{"formula": "Ta5LaK2O15", "sg": "P4/mbm", "xc": "hybrid DFT (HSE06)", "calculated minimum vertical gap between the valence and conduction bands [eV]": 4.49, "calculated E_gap with SO coupling [eV]": 4.06, "calculated SOC-corrected minimum direct gap [eV]": 4.47}
{"formula": "AgAlSe2", "sg": "P-4m2", "case": "-3% biaxial strain in the (001) plane", "xc": "DFT-PBEsol", "atomic volume [Å3/atom]": 24, "experiment": "unstrained AgAlSe2 (I-42d): volume = 23.83 Å³/atom (diffraction)"}